First-principles data

- Ba2BiInSe5 (space group Cmc21, no. 36): BLYP computed electronic band gap 1.00 eV; vs expt.: optical gap 1.4 eV (powder, 298 K, diffuse reflectance)
- AgCrSe2 (space group R3m, no. 160): HSE computed electronic band gap 1.25 eV; vs expt.: band gap 0.5 eV (ordered layered phase, single crystal, optical conductivity from reflectivity)
- Ti2Ni3Si (space group P63/mmc, no. 194): r²SCAN computed electronic band gap 0.00 eV
- BaAgNiF6 (space group C2): HSE computed electronic band gap 2.40 eV
- LiTbCu2P2 (space group P-3m1, no. 164): r²SCAN (remark: 4f levels left out) computed electronic band gap 0.00 eV
- Na2SnTeO6 (space group R3, no. 146), +1% [0001] uniaxial strain: DD-RSH-CAM computed electronic band gap 6.59 eV
- La2SbN (space group Pnma, no. 62): HSE computed electronic band gap 0.57 eV
- chalcopyrite MnGeP2: GGA-PBE computed electronic band gap 0.42 eV
- Ni2PdSn4 (space group P1): HSE computed electronic band gap 0.00 eV
- C12H6N2O2S2 (space group P21/c, no. 14), under 4 GPa: GW (G₀W₀@r2SCAN) computed electronic band gap 2.10 eV
- ScOF (space group Pbca, no. 61): HSE computed electronic band gap 6.53 eV
- TiNb2Te2Se4 (space group Cm, no. 8): HSE computed electronic band gap 0.00 eV
- Li3RhH4 (space group Cmcm, no. 63): HSE computed electronic band gap 1.02 eV
- Cs2Na2MgZnO4 (space group C2, no. 5): DFT-LDA computed electronic band gap 2.65 eV
- arsenopyrite-type FeAsTe: HSE computed electronic band gap 0.00 eV
- RbVS3 (space group Cmc21, no. 36): HSE computed electronic band gap 1.43 eV